A Si_Ga-S_N pair in α-GaN was studied in r2SCAN, where its lowest energy found relative to the nearest pair (charge +2, 3.23 Å apart) equals -0.16 eV, its lowest energy found relative to the nearest pair (charge +2, 3.73 Å apart) equals -0.34 eV, its lowest energy found relative to the nearest pair (charge +2, 3.74 Å apart) equals -0.37 eV and its lowest energy found relative to the nearest pair (charge +2, 4.54 Å apart) equals -0.48 eV. Ca6BiO8 (Fm-3m) was studied in r2SCAN, where its nearest neighbours (Bi–O) equals 2.24 Å and its nearest neighbours (Ca–O) equals 2.41 Å. Within rev-vdW-DF2, SnP (R3m) is found to have a volume of 26.5 Å³/atom. Within r2SCAN, amorphous Si0.52B0.48O1.51N0.17 (remark: a learned potential made the glass) is found to have a static dielectric constant of 3.755. Within r²SCAN with HSE06's shift, amorphous ZrO2-HfO2-Al2O3 (molar ratio 64.9:27:8.1) (remark: a learned potential made the glass) is found to have a computed Tauc gap of 5.349 eV and a refractive index at 633 nm of 2.099. Within r2SCAN, Na6(PO4)2·H2O (C2/c) is found to have a volume of 11.1 Å³/atom. In experiments on Na6(PO4)2·H2O (C2/c), the volume is 11.35 Å³/atom (diffraction). RhMnNb6 (I4/mmm) was studied in r2SCAN, where its field gradient Vzz (Mn) equals -4.85 ×10²¹ V/m², its field gradient's asymmetry (Mn) equals 0.00, its quadrupole coupling size (Mn) equals 38.7 MHz, its highest NQR line (Mn) equals 11.6 MHz, its field gradient Vzz (Rh) equals -4.16 ×10²¹ V/m² and its field gradient's asymmetry (Rh) equals 0.00. IrLaBa (P-3m1) was studied in r²SCAN+rVV10, where its plasma frequency equals 2.96 eV, its rms Fermi velocity equals 4.48 ×10⁵ m/s, its resistivity times mean free path equals 26.0 ×10⁻¹⁶ Ω m², its lowest plasma frequency equals 2.52 eV, its highest plasma frequency equals 3.16 eV and its resistivity times mean free path along best axis equals 23.3 ×10⁻¹⁶ Ω m². Within r²SCAN+U, V7Na5O14 (P1) is found to have a volume of 11.1 Å³/atom. Within r²SCAN+U, Sr2HfMoO6 (P21/c) is found to have a bulk modulus of 171 GPa. SrTl2O2 (R-3m) was studied in HSE06, where its computed least direct gap equals 2.62 eV, its computed band gap with spin-orbit coupling equals 2.33 eV and its computed least direct gap with spin-orbit coupling equals 2.55 eV. Within r²SCAN + SOC, open-framework Si (Si24) (remark: The undoped crystal's own electrons and holes change the coefficient by 10 μV/K or more up to 10¹⁹ per cm³ at 900 K, and the second set's often at heavier doping and lower temperature too. Those values hang on the gap, and on giving electrons and holes the same relaxation time. r2SCAN usually makes a gap too narrow. HSE06 gives these bands a gap of 1.03 eV) is found to have a undoped Seebeck coefficient (a, 600 K) of -100 μV/K, a undoped Seebeck coefficient (a, 900 K) of -88 μV/K, a undoped Seebeck coefficient (b, 600 K) of 201 μV/K and a undoped Seebeck coefficient (b, 900 K) of 117 μV/K. UCr3Na4O14 (P-1) was studied in r²SCAN+rVV10, where its energy of formation equals -2.26 eV/atom. Within r²SCAN + SOC, MnB (I41/amd) is found to have a magnetic anisotropy constant of -0.52 MJ/m³, a magnetic anisotropy energy of -0.055 meV per magnetic atom and a spin magnetisation of 1.52 T. Measurements on MnB (Pnma) find a saturation moment per atom of 0.96 μB (extrapolated to 0 K). BeZnS2 (Pmn21) (T = 300 K) was studied in r2SCAN, where its median free path (heat carriers) equals 240 nm, its median speed (heat carriers) equals 3.4 km/s and its median lifetime (heat carriers) equals 60 ps. Sr2BiFeO6 (I4/m) was studied in HSE06, where its sizes of the largest moments within atomic spheres (Fe) equals 4.00 μB. NbSeS (R3m) was studied in r²SCAN+rVV10, where its field gradient Vzz (Nb) equals -7.38 ×10²¹ V/m², its field gradient's asymmetry (Nb) equals 0.09, its quadrupole coupling size (Nb) equals 57.1 MHz, its highest NQR line (Nb) equals 9.51 MHz, its field gradient Vzz (Se) equals -8.08 ×10²¹ V/m² and its field gradient's asymmetry (Se) equals 0.07. Ni2IrCu2Zn2 (C2/m) was studied in r2SCAN, where its elastic constant (C44) equals 88.3 GPa, its elastic constant (C55) equals 51.1 GPa, its elastic constant (C66) equals 98.8 GPa, its elastic constant (C15) equals -39.5 GPa, its elastic constant (C25) equals 1.4 GPa and its elastic constant (C35) equals 38.0 GPa. AlGa3P2As2 (Pmm2) (under an applied pressure of 0.5 GPa) was studied in PBEsol (remark: doubtful), where its mean electronic relative permittivity equals 11.07 and its long-wavelength refractive index (mean over directions) equals 3.327. Within HSE06, tetragonal copper nitroprusside (CuFeC5N6O) ((001)-plane biaxial strain: -1.2%) (remark: without LO-TO splitting) is found to have a top optical phonon of 2359 cm-1. ordered Al1.5Ga0.5Se3 (Cm) (biaxially strained by +3% in the (001) plane, cell otherwise fixed) was studied in HSE06, where its mean distance to the nearest neighbour equals 2.387 Å, its shortest distance from Se to its first shell of neighbours equals 2.349 Å and its longest distance from Se to its first shell of neighbours equals 2.490 Å. Ta2Hf2C3As (P63/mmc) was studied in PBEsol, where its density equals 13.24 g/cm³, its energy above competing phases equals 45 meV/atom and its states at Fermi level equals 0.50 per eV per atom. Within HSE06, SnAu2BaS4 (C2221) is found to have an electronic permittivity of 6.36, a refractive index of 2.52, a birefringence of 0.357, a reflectance below the gap of 0.187 and an electronic polarisability of 30.9 Å³ per formula unit. Within r2SCAN, ZnRuLa4 (C2/c) is found to have an interband ε2 (0.5 eV) of 62, an interband ε2 (0.75 eV) of 46, an interband ε2 (1 eV) of 34, an interband ε2 (1.25 eV) of 26, an interband ε2 (1.5 eV) of 19 and an interband ε2 (2 eV) of 18. Within r2SCAN, LaMg5Pt2 (Immm) is found to have an absorption of a small sphere in water (400 to 700 nm) of 26 μm²/μm³ and an absorption of a small sphere in water (700 to 1350 nm) of 3.9 μm²/μm³. Within r²SCAN+rVV10, NpLi2Te3 (C2/m) is found to have an energy above hull of 76 meV/atom, a cohesive energy of 3.73 eV/atom, a density of 6.25 g/cm³ and a formation energy with spin-orbit coupling of -1.107 eV/atom. Ti6O2N (P-31m) was studied in r2SCAN, where its net moment equals 0.00 μB/atom. Within r2SCAN, GaRu2Sc8 (Imm2) is found to have a quadrupole coupling size (Ga) of 10.1 MHz and a highest NQR line (Ga) of 5.53 MHz. Sr3TeS2 (P-3m1) (T = 600 K) was studied in r²SCAN+rVV10, where its lattice thermal conductivity equals 2.2 W/(m K), its isotopically pure lattice thermal conductivity equals 2.2 W/(m K), its lattice thermal conductivity in 100 nm grains equals 1.7 W/(m K), its lattice thermal diffusivity equals 1.6 mm²/s, its isochoric heat capacity equals 1.36 MJ/(m³ K) and its heat capacity weighted anharmonic linewidth percent of frequency equals 3.1. Within r²SCAN+rVV10, K6O2BrCl (Cmmm) is found to have an energy above hull of 18 meV/atom, a cohesive energy of 2.97 eV/atom and a density of 2.38 g/cm³. Within r²SCAN+D3(BJ)-ATM, PtPd2Yb (P4/mmm) is found to have a mean Fermi velocity of 0.717 10⁵ m/s. S_Te in Bi2TeS2 (R3m) (at the chemical potential limit most favorable to the defect) was studied in r²SCAN+rVV10 with HSE06 band edges, where its formation energy with Fermi level at valence band top (charge +2) equals 0.13 eV and its formation energy with Fermi level at valence band top (charge 0) equals 0.07 eV.